Calculations on GeRuS (space group Pmn2<sub>1</sub>, no. 31) with r2SCAN + SOC (remark: The undoped crystal's own electrons and holes change the coefficient by 10 μV/K or more up to 10¹⁸ per cm³ at 600 K and up to 10¹⁹ at 900 K, and the second set's often at heavier doping and lower temperature too. Those values, of which some even have their sign reversed, hang on the gap, and on giving electrons and holes the same relaxation time. r2SCAN usually makes a gap too narrow. HSE06 gives these bands a gap of 1.34 eV) yield an intrinsic electrical conductivity in the a direction divided by the relaxation time at 600 K of 0.0075 ×10¹⁸ per Ω m s, an intrinsic electrical conductivity in the a direction divided by the relaxation time at 900 K of 0.16 ×10¹⁸ per Ω m s, a conductivity-to-relaxation-time ratio (undoped, b direction, 600 K) of 0.0056 ×10¹⁸ per Ω m s, a conductivity-to-relaxation-time ratio (undoped, b direction, 900 K) of 0.11 ×10¹⁸ per Ω m s, a relaxation-time-normalized electrical conductivity of the undoped crystal parallel to the c axis at 600 K of 0.010 ×10¹⁸ per Ω m s and a relaxation-time-normalized electrical conductivity of the undoped crystal parallel to the c axis at 900 K of 0.18 ×10¹⁸ per Ω m s. With MACE-MPA-0 (machine-learned potential), we obtain for ScInS<sub>2</sub> (space group P6<sub>3</sub>/mmc, no. 194) an average volume per atom of 23 Å^3/atom. With r2SCAN, we obtain for Sc<sub>2</sub>ZrCo<sub>9</sub> (space group R-3m, no. 166) an average QTAIM charge of Sc of 1.49 e, an average QTAIM charge of Zr of 1.60 e and an average QTAIM charge of Co of -0.51 e. With r2SCAN+rVV10, we obtain for Mg2In2Se4S (space group P-3m1) (remark: without LO-TO splitting) a highest-frequency Γ mode without LO–TO splitting of 313 cm⁻¹. With r2SCAN+U+rVV10, we obtain for VO[BO<sub>2</sub>F(OH)] (space group P-1, no. 2) an average volume per atom of 11 Å^3/atom. Calculations on a neutral vacant Pt site in half-Heusler YPtSb (Pt-rich) with r2SCAN yield an unrelaxed defect formation energy of 1.99 eV and a ΔM<sub>net</sub> of 0.0 Bohr magnetons. Calculations on an Au(001)/Ta<sub>2</sub>C(0001) stack with r2SCAN+rVV10 yield an ideal work of separation (W<sub>sep</sub>) of 4.41 J/m2, a metal–substrate work of adhesion W<sub>a</sub> (not exceeding 2σ_metal) of 2.79 J/m2, a contact angle (CA) of 0 ° and an interfacial spacing d of 2.13 Å. With r2SCAN+rVV10, we obtain for LaAgSnSe3 (space group P21/m) (at 300 K) a median phonon MFP for thermal transport of 15 nm, a median group speed of heat-conducting phonon modes of 1.5 km/s and a median phonon lifetime (heat-carrying modes) of 7.2 ps. Calculations on SrCa<sub>3</sub>Ag (space group Pm-3m, no. 221) with PBEsol yield a bulk resistivity at room temperature of 20 micro-ohm cm. Calculations on conduction-band electrons in LiSO<sub>3</sub>F (space group C2/m, no. 12) with r2SCAN + SOC yield a S at carrier concentration 1e+18 cm⁻³ and T = 300 K of -438 μV/K, a S at carrier concentration 1e+19 cm⁻³ and T = 300 K of -245 μV/K and a S at carrier concentration 1e+20 cm⁻³ and T = 300 K of -87 μV/K. Calculations on an O self-interstitial in cubic Sc<sub>2</sub>O<sub>3</sub> (space group Ia-3, no. 206) (in the growth that favours it most) with r2SCAN with HSE06 band edges yield a defect formation energy ΔH<sub>D</sub>,q (q = 0, E<sub>F</sub> = E<sub>V</sub>) of 2.52 eV, a defect formation energy ΔH<sub>D</sub>,q (q = -1, E<sub>F</sub> = E<sub>V</sub>) of 4.95 eV and a defect formation energy ΔH<sub>D</sub>,q (q = -2, E<sub>F</sub> = E<sub>V</sub>) of 6.63 eV. Calculations on orthorhombic KSCN with r2SCAN yield an rms vibrational amplitude of potassium along a single axis at T = 298 K of 0.171 Å, an rms vibrational amplitude of carbon along a single axis at T = 298 K of 0.153 Å, an rms vibrational amplitude of nitrogen along a single axis at T = 298 K of 0.179 Å and an rms vibrational amplitude of sulfur along a single axis at T = 298 K of 0.171 Å. Calculations on MgCd2Te3 (space group Cc) with r2SCAN (remark: signs depend on the cell's orientation) yield a nonlinear optical coefficient d<sub>33</sub> of -44.6 pm/V, a nonlinear optical coefficient d<sub>12</sub> of -30.8 pm/V, a nonlinear optical coefficient d<sub>11</sub> of 30.4 pm/V, a nonlinear optical coefficient d<sub>32</sub> of 21.9 pm/V, a nonlinear optical coefficient d<sub>31</sub> of 21.4 pm/V and a nonlinear optical coefficient d<sub>13</sub> of 0.23 pm/V. With r2SCAN, we obtain for Mn2Co3IrAl2 (space group P-4m2) a magnetization of 1.01 T and a spin polarization at the Fermi level of 43 %. With r2SCAN, we obtain for Ti8FeRh3 (space group P4/mmm) a G-modulus of 79.2 GPa, an E-modulus of 200 GPa, a transverse contraction ratio of 0.26, a volumetric mass density of 6.91 g/cc and a bulk modulus of 141 GPa. With HSE06 + SOC, we obtain for conduction-band electrons in K<sub>4</sub>UO<sub>5</sub> (space group P-1, no. 2) (remark: The electrons are so heavy that they may hop rather than move in bands, which the calculation assumes) a S at carrier concentration 1e+18 cm⁻³ and T = 600 K of -762 μV/K, a S at carrier concentration 1e+19 cm⁻³ and T = 600 K of -564 μV/K, a S at carrier concentration 1e+20 cm⁻³ and T = 600 K of -364 μV/K and a S at carrier concentration 1e+21 cm⁻³ and T = 600 K of -156 μV/K. Calculations on MoO<sub>3</sub>(100) on CuInS<sub>2</sub>(110) with r2SCAN+rVV10 with HSE06 band edges yield a VBO (MoO<sub>3</sub> relative to CuInS<sub>2</sub>) of -2.28 eV and a CBO (MoO<sub>3</sub> relative to CuInS<sub>2</sub>) of -0.269 eV. Calculations on Bi<sub>4</sub>Fe<sub>2</sub>O<sub>9</sub> (space group P1, no. 1) with r2SCAN+rVV10 yield a ΔE<sub>f</sub> of -1.4 eV/atom. Calculations on PbHfO<sub>3</sub> (space group R3c, no. 161) with r2SCAN yield an average volume per atom of 14 Å^3/atom. When PbHfO3 (Pbam) is measured, the volume is 13.97 Å³/atom (diffraction). With HSE06, we obtain for RbAuSiS<sub>3</sub> (space group C2/m, no. 12) a computed band gap of 2.7 eV. With HSE06, we obtain for ordered In<sub>0.5</sub>Al<sub>0.5</sub>P (space group I-42d, no. 122) (-1.5% biaxial strain in the (001) plane) a lowest ω<sub>opt</sub>(Γ) (< 0 if imaginary) of 85.25 cm⁻¹. With HSE06, we obtain for UVN2 (space group Pnma) a computed band gap of 0.2 eV. Calculations on Mn<sub>2</sub>FePtNi<sub>8</sub> (space group Cm, no. 8) (-0.8% biaxial strain in the (100) plane) with PBEsol yield an average volume per atom of 11 Å^3/atom. With r2SCAN, we obtain for Sr2MgCu3As4 (space group P-4m2) an elastic stiffness C11 of 120 GPa, an elastic stiffness C12 of 55.2 GPa, an elastic stiffness C13 of 45.3 GPa, an elastic stiffness C33 of 127 GPa, an elastic stiffness C44 of 49.0 GPa and an elastic stiffness C66 of 28.8 GPa. With r2SCAN+rVV10, we obtain for InSe (space group Pmmn, no. 59) (remark: metallic, and in good metals electrons carry most of the heat) a Pugh ratio (K/G) of 2.23, a P-wave velocity V<sub>P</sub> of 3.40 km/s, a v<sub>t</sub> of 1.80 km/s, a Debye velocity of 2.01 km/s, a Debye temperature θ<sub>D</sub> of 199 K and a κ<sub>L</sub>,min of 0.43 W/mK. Experiment gives InSe (hexagonal) a Debye temperature of 190 K. Calculations on BaAu<sub>2</sub>Bi<sub>4</sub> (space group P4<sub>2</sub>/mnm, no. 136) with r2SCAN+rVV10 yield an elastic stiffness C11 of 72.5 GPa, an elastic stiffness C12 of 55.3 GPa, an elastic stiffness C13 of 48.6 GPa, an elastic stiffness C33 of 79.7 GPa, an elastic stiffness C44 of 20.5 GPa and an elastic stiffness C66 of 11.5 GPa. Calculations on Ba on the K site in K<sub>2</sub>UO<sub>4</sub> (space group I4/mmm, no. 139) (in the growth that favours it most) with r2SCAN with HSE06 band edges (remark: further charges may be stable) yield a formation energy for E<sub>F</sub> in the middle of the band gap of -0.67 eV. With r2SCAN, we obtain for ordered Hf<sub>0.5</sub>Zr<sub>0.5</sub>Ir (space group Cmcm, no. 63) a Fermi-level density of states of 0.31 per eV per atom. With PET-OMat-S (machine-learned potential), we obtain for Ti<sub>2</sub>PdAu (space group Fm-3m, no. 225) a lowest ω<sub>opt</sub>(Γ) (< 0 if imaginary) of 35.14 cm⁻¹. Calculations on Cu<sub>2</sub>ZrTeSeS (space group C2/m, no. 12) with r2SCAN shifted to the HSE06 gap yield a computed onset energy in excess of the band gap E<sub>g</sub> of 0.33 eV, a photon energy hν at the 10 per micron onset of direct absorption of 1.46 eV, an α at 589 nm (direct transitions only) of 14 per μm and an ideal solar conversion efficiency of a 0.5 micron thick PV cell without phonon-assisted absorption of 13.1 %. Calculations on ordered Cs<sub>0.5</sub>Rb<sub>0.5</sub>CaBi (space group P4mm, no. 99) with r2SCAN+rVV10 shifted to the HSE06 gap yield a computed onset energy in excess of the band gap E<sub>g</sub> of 0.21 eV, a photon energy hν at the 10 per micron onset of direct absorption of 2.33 eV, an α at 589 nm (direct transitions only) of 4.4 per μm and an ideal solar conversion efficiency of a 0.5 micron thick PV cell without phonon-assisted absorption of 23.9 %. With PET-OMat-S (machine-learned potential), we obtain for the (11-20) surface of GaAl3PSb3 (space group R3m) (10.6 Å film) a γ<sub>surf</sub> of 0.5 J/m2.